Calculated properties

We ran r2SCAN+D3(BJ) on a 2D slab of monoclinic ZrSnS2Te2 [Pm] (3 ML) and found that its density of states within about 0.2 eV of the Fermi level is 0.250 states/eV per atom.
When orthorhombic Sn3SiGe4 [Pmm2] (pressure: 1.5 GPa) is calculated with LDA, the density of states within about 0.2 eV of the Fermi level is 0.083 states/eV per atom.
We ran MS2 on hexagonal ZnSe (zinc selenide) [P63/mmc] and found that its density of states within about 0.2 eV of the Fermi level is 0.132 states/eV per atom.
When orthorhombic TiMo2TaSi4 [Pmm2] (ε_[010] = +3%, uniaxial) is calculated with PBEsol, the density of states within about 0.2 eV of the Fermi level is 0.438 states/eV per atom, the energy relative to the unstrained cell is 10.82 meV/atom and the uniaxial stress, positive in tension is 8.077 GPa.
We ran WC+SOC on L12 lanthanum tristannide [Pm-3m] (remark: doubtful) and found that its density of states within about 0.2 eV of the Fermi level is 0.629 states/eV per atom.
We ran vdW-DF3-opt1 on orthorhombic MoRu2Al6 [Fmmm] and found that its density of states within about 0.2 eV of the Fermi level is 0.694 states/eV per atom.
We ran WC on B19 MoRh and found that its density of states within about 0.2 eV of the Fermi level is 0.799 states/eV per atom and its mean Fermi velocity is 5.034 10⁵ m/s.
We ran PBEsol on trigonal HfMoS3Te [P3m1] and found that its density of states within about 0.2 eV of the Fermi level is 0.309 states/eV per atom.
We ran revTPSS on tetragonal Mo2RuNi [I4/mmm] and found that its density of states within about 0.2 eV of the Fermi level is 0.528 states/eV per atom, its mean Fermi velocity is 6.349 10⁵ m/s and its energy relative to the P4/mmm structure is 11.63 meV/atom.
When TiF3 [Pm-3m] is calculated with PBEsol+U, the density of states within about 0.2 eV of the Fermi level is 0.544 states/eV per atom, the mean Fermi velocity is 2.632 10⁵ m/s, the spin polarisation near the Fermi level is 99.08 % and the largest spin moment on one atom is 0.938 μB.
We ran HISS on tetragonal Ti3IrRh2 [P4/mmm] and found that its density of states within about 0.2 eV of the Fermi level is 0.287 states/eV per atom.
When hexagonal LaFe2Pb [P63/mmc] is calculated with LDA, the density of states within about 0.2 eV of the Fermi level is 0.976 states/eV per atom, the spin polarisation near the Fermi level is -19.99 %, the shear modulus (Hill average) is 26.30 GPa, the Young's modulus (Hill average) is 71.59 GPa, the elastic constant C11 is 157.1 GPa and the elastic constant C12 is 124.4 GPa.
When ScCoC2 [Amm2] is calculated with PBEsol+SOC, the density of states within about 0.2 eV of the Fermi level is 0.391 states/eV per atom.
When La2Fe2O3S2 [I4/mmm] is calculated with v2-sregTM, the density of states within about 0.2 eV of the Fermi level is 0.383 states/eV per atom, the spin polarisation near the Fermi level is -13.53 % and the largest spin moment on one atom is 3.368 μB. As measured, La2Fe2O3S2 (I4/mmm) has an ordered moment of 3.3 μB (anti-Sr2MnO2Mn2Sb2 type, tetragonal, for Fe, 1.8 K, neutron powder diffraction).
We ran r²SCAN on trigonal YTi2N3 [P-3m1] (constrained to the YZr2N3 lattice) and found that its density of states within about 0.2 eV of the Fermi level is 0.402 states/eV per atom, its Drude plasma energy (mean over directions) is 3.950 eV, its Drude plasma energy (in the basal plane) is 4.448 eV, its Drude plasma energy (along c) is 2.689 eV, its resistivity times mean free path, ρλ (mean over directions) is 15.21 10⁻¹⁶ Ω m² and its resistivity times mean free path, ρλ (in the basal plane) is 12.04 10⁻¹⁶ Ω m².
We ran r2SCAN-L on tetragonal CuAuIn2 [P4/mmm] (pressure: 10 GPa) and found that its density of states within about 0.2 eV of the Fermi level is 0.281 states/eV per atom.
When Fe2Co3Sn [P-3m1] is calculated with HSEsol, the density of states within about 0.2 eV of the Fermi level is 0.118 states/eV per atom, the spin polarisation near the Fermi level is 93.51 %, the shear modulus (Hill average) is 104.7 GPa, the Young's modulus (Hill average) is 264.7 GPa, the elastic constant C11 is 347.5 GPa and the elastic constant C12 is 114.9 GPa.
When Ti2InC MAX phase (-2.25% strain along the [0001] axis, no transverse cell relaxation) is calculated with r2SCAN+SOC, the density of states within about 0.2 eV of the Fermi level is 0.289 states/eV per atom, the energy relative to the unstrained cell is 6.666 meV/atom and the uniaxial stress, positive in tension is -6.464 GPa.
When orthorhombic SnSi4C [Imm2] (pressure: 8 GPa) is calculated with HSE06, the density of states within about 0.2 eV of the Fermi level is 0.185 states/eV per atom.
When the (010) surface of SrPtZn [Pnma] (8.9 Å film) is calculated with r²SCAN (remark: doubtful), the density of states within about 0.2 eV of the Fermi level is 0.371 states/eV per atom.
When tetragonal HfMoSn [I4/mmm] (constrained to the HfNbSn lattice) is calculated with BLYP, the density of states within about 0.2 eV of the Fermi level is 0.755 states/eV per atom.
We ran WC on orthorhombic Cu3Ni3Sn2 [Fmmm] ((100) biaxial strain, ε = -1.5%) and found that its density of states within about 0.2 eV of the Fermi level is 0.547 states/eV per atom.
When trigonal Sn3Ge3Si2 [P3m1] is calculated with SCAN+rVV10, the density of states within about 0.2 eV of the Fermi level is 0.057 states/eV per atom.
When Cs2NaHgF6 [Fm-3m] (at 4 GPa) is calculated with HSE06 (remark: doubtful: the average over energy may be far from the value at the Fermi level itself, and can even change the other way), the density of states within about 0.2 eV of the Fermi level is 0.796 states/eV per atom.